Computed values

## CaHf5Pd (P2/m)
r2SCAN meta-GGA results
density ρ: 11.02 g cm⁻³
energy above the convex hull of competing phases: 79 meV per atom
cohesive energy: 5.58 eV per atom
Fermi-level density of states: 0.64 per eV per atom

## In6O8(O2) (P21/c)
r2SCAN meta-GGA results
density ρ: 7.07 g cm⁻³
energy above the convex hull of competing phases: 93 meV per atom
cohesive energy: 4.32 eV per atom

## TaMoFe4Al2 (P4/mmm)
r2SCAN meta-GGA results
density ρ: 8.81 g cm⁻³
energy above the convex hull of competing phases: 63 meV per atom
cohesive energy: 5.12 eV per atom
Fermi-level density of states: 0.51 per eV per atom

## Sc₅Pt₂ (Ibam)
r2SCAN meta-GGA results
density ρ: 7.12 g cm⁻³
energy above the convex hull of competing phases: 25 meV per atom
cohesive energy: 5.37 eV per atom
Fermi-level density of states: 0.93 per eV per atom

## amorphous In₂₀Si₂₉Te₅₁
r²SCAN+rVV10 results
remark: a learned potential made the glass
density ρ: 4.866 g cm⁻³
Young's modulus of elasticity: 26.183 GPa
mean number of nearest neighbours: 2.940
average bond distance: 2.650 angstrom
formation energy: -0.092 eV per atom

## LuCrO₄ (I4₁/amd)
r2SCAN meta-GGA results
density ρ: 6.316 g cm⁻³
mean nearest-neighbor separation: 1.797 angstrom
cell parameter a: 7.029 angstrom
lattice parameter c: 6.193 angstrom
mean Lu–neighbor distance (8 nearest neighbors): 2.323 angstrom
observed: a = 7.019, c = 6.19 Å (diffraction)

## Nb₂CN (I4₁/amd)
r2SCAN meta-GGA results
density ρ: 7.97 g cm⁻³
energy above the convex hull of competing phases: 90 meV per atom
cohesive energy: 7.20 eV per atom
Fermi-level density of states: 0.43 per eV per atom

## Mg₃Fe₃SnGe₂ (Pmmn)
r2SCAN meta-GGA results
density ρ: 5.46 g cm⁻³
energy above the convex hull of competing phases: 101 meV per atom
cohesive energy: 3.45 eV per atom
Fermi-level density of states: 0.43 per eV per atom